Calculated properties

## Ba4ZnGaN4 (P-1)
optB86b-vdW results
calculated band gap: 0.20 eV

## K3Ge(OH)S3·H2O (P-1, #2)
HSE results
calculated band gap: 4.39 eV
experiment: band gap = 3.7 eV (triclinic)

## CaSn2S5 (P-1, #2)
HSE results
calculated band gap: 1.73 eV

## RbNaTlBi, (11-20) film, about 11 Å thick (on the ordered crystal's own axes)
HSE12s results
calculated band gap: 0.88 eV

## BaGe(SO4)2 (R-3m, #166)
r²SCAN results
calculated band gap: 4.27 eV

## PbTi2SiO6 (Fm-3m, #225), external pressure of 8 GPa
DD-r2SCANH results
calculated band gap: 2.55 eV

## Ti2W7 (P-3m1), +2.4% uniaxial strain along [1-100]
r²SCAN results
calculated band gap: 0.00 eV

## K3GdF6 (P2_1/c, #14)
GGA-PBEsol results
calculated band gap: 4.53 eV

## Tb6Br7 (C2/m, #12)
r2SCAN+rVV10 results
remark: 4f levels left out
calculated band gap: 0.00 eV

## MgZnTeSe (R3m, #160)
HSEsol results
calculated band gap: 2.45 eV

## MnCo2Al, (110) film, about 10 Å thick, with Si for the outermost Al
GGA-PBEsol results
calculated band gap: 0.00 eV

## Na2LaYO4 (P2/m, #10)
r²SCAN results
calculated band gap: 4.47 eV

## Ba2LaNbO6 (R-3, #148)
HSE results
calculated band gap: 4.68 eV

## MoSeTe (Imm2, #44)
HSE results
calculated band gap: 1.21 eV

## MgCuPdAu (Pmmm)
r²SCAN results
calculated band gap: 0.00 eV

## Ag2SiS3 (Cc, #9)
HSE results
calculated band gap: 2.53 eV

## KSnBr2F (P2_1/m, #11)
r2SCAN+rVV10 results
calculated band gap: 3.23 eV

## Mn2NbS6 (C2/m, #12)
r2SCAN+rVV10 results
calculated band gap: 0.00 eV

## Rb2Li2Cd2SeS3 (C2, #5)
LDA results
calculated band gap: 1.64 eV

## 1T-TaSe2, +1.6% strain applied along the [11-20] axis
HSE06+D3(BJ) results
calculated band gap: 0.00 eV
experiment: unstrained TaSe2 (phase not stated): band gap = 0 eV (a metal, no gap)

## YVO4 (I41/amd)
HISS results
calculated band gap: 5.21 eV
experiment: band gap = 3.8 eV (zircon, single crystal, optical absorption and reflectance)

## CaCd2Sb2 (P-3m1, #164)
HSE results
calculated band gap: 0.76 eV

## La3YO6 (P3m1, #156)
HSE results
calculated band gap: 5.43 eV

## In4AlP3SbAs (Cm, #8)
evGW@r2SCAN results
calculated band gap: 1.04 eV

## monoclinic HfO2 (P2_1/c, #14)
HSE results
calculated band gap: 5.69 eV
experiment: band gap = 5.8 eV (monoclinic)

## KGeSe3 (P-1, #2)
HSE results
calculated band gap: 2.15 eV

## SrHfO3 (R3c, #161), at the lattice parameters of SrTiO3
DD-RSH-CAM results
calculated band gap: 7.60 eV
experiment: unstrained SrHfO3 (cubic perovskite, Pm-3m): band gap = 6.1 eV

## CdGa2Br6 (C2/c, #15)
HSE results
calculated band gap: 3.69 eV

## CsRbUCl6 (P-31c, #163)
HSE results
calculated band gap: 3.32 eV

## K2MgZnF6 (P4/mmm)
HSE results
calculated band gap: 7.65 eV

## RhSn4S8 (R-3m, #166)
HSE results
calculated band gap: 0.00 eV

## NaZrNTe (P4/nmm, #129)
HSEsol results
calculated band gap: 0.20 eV